First-principles data

Task: estimate the GW (G0W0@PBE) result for MgZnO2 (R-3m).
Answer: calculated E_g (direct) 4.946 eV
Experimentally, MgZnO2 (alloy, P63mc) has a band gap of 4.5 eV (film).

Q: What does HSE06@PBE give for a two-dimensional crystal of monoclinic Sn3S5Se (Cm, monoclinic) (2 layers thick)?
A: The calculated E_g (direct) is 1.783 eV.

Q: What does HSEsol give for zinc-blende cadmium(II) selenide (F-43m, cubic)?
A: The calculated E_g (direct) is 1.442 eV.
Experiment gives it a band gap of 1.7 eV (sphalerite, 300 K, direct).

Task: estimate the PBEsol result for rhombohedral CuInPI(11-20) surface (R3m, rhombohedral) (6.2 Å thick film).
Answer: calculated E_g (direct) 0.749 eV

Task: estimate the GLLB-SC result for rhombohedral ordered Sc0.5Al0.5N (R-3m, rhombohedral).
Answer: calculated E_g (direct) 3.992 eV

Q: What does HSEsol give for TiHf2O6 (C222)?
A: The calculated E_g (direct) is 6.122 eV.

Task: estimate the optB88-vdW result for tetragonal HgZn2SSe2 (I-4m2, tetragonal).
Answer: calculated E_g (direct) 0.461 eV

Q: What does PBEsol give for cubic rubidium sulphide?
A: The calculated E_g (direct) is 2.421 eV.